Computed values

## rock-salt calcium monosulfide (Fm-3m)
PBEsol results
volume: 22 Å³ per atom
lab value: volume 23.03 Å³/atom (diffraction)

## Cs3Mo5S10Cl3 (P21)
r²SCAN results
volume: 28 Å³ per atom

## Pb2SeTe (R-3m)
PBE results
remark: doubtful
hole mass (harmonic mean over directions): 0.132 m_e

## butter of arsenic (P212121)
r2SCAN+rVV10 results
density: 2.75 g/cm³
energy above competing phases: -297 meV/atom
cohesive energy: 2.65 eV/atom